Simulation summary

1. A15 Ti3Ir in Pm-3n: PBEsol+DMFT Sommerfeld coefficient γ 18.916 mJ/(mol K²) [expt.: Sommerfeld coefficient 22.48 mJ/(mol K²) (from the heat capacity, on a polycrystal)]
2. tetragonal Pt₉AgGa₂ in P4/mmm: r²SCAN hull distance 51 meV per atom, crystal binding energy relative to isolated atoms 5.26 eV atom⁻¹, N(E_F) 0.94 per eV per atom, γ_bare 26.5 mJ/(mol K²), density ρ 18.26 g/cm3, ΔH_f (incl. SOC) -0.256 eV atom⁻¹